* Pt4Rh3Mo in I4/mmm: r²SCAN enthalpy of formation -0.16 eV atom⁻¹
* La5Sn2N2 in P4/mmm: r2SCAN+rVV10 enthalpy of formation -1.19 eV atom⁻¹
* Sn2Au3AgPd6 in Cm: AM05 (remark: doubtful: it includes the strain energy of another functional's geometry) enthalpy of formation -0.34 eV atom⁻¹
* Mo4CuPt2Ni in Amm2: MACE-MPA-0 (machine-learned potential) enthalpy of formation -0.06 eV atom⁻¹
* Li4V2H3P4O16 in P1: r2SCAN+U enthalpy of formation -2.35 eV atom⁻¹
* MgB4 in Pnma: LAK enthalpy of formation -0.15 eV atom⁻¹; vs observed: formation enthalpy = -73.67 kJ/mol (calorimetry)
* Zn4SeS2Te in I-4: PBEsol enthalpy of formation -0.66 eV atom⁻¹
* Rb4BaOF4 in I4/m: r²SCAN enthalpy of formation -2.67 eV atom⁻¹
* CaZr2Ir2 in I4/mmm: r²SCAN enthalpy of formation -0.78 eV atom⁻¹
* MoTiSi4C6 in Pmm2: SCAN (remark: doubtful: it includes the strain energy of another functional's geometry) enthalpy of formation -0.10 eV atom⁻¹
* ZnDyCsTe3 in Cmcm: r2SCANh enthalpy of formation -1.37 eV atom⁻¹
* In2MoNaF6 in Fm-3m: PBEsol enthalpy of formation -2.06 eV atom⁻¹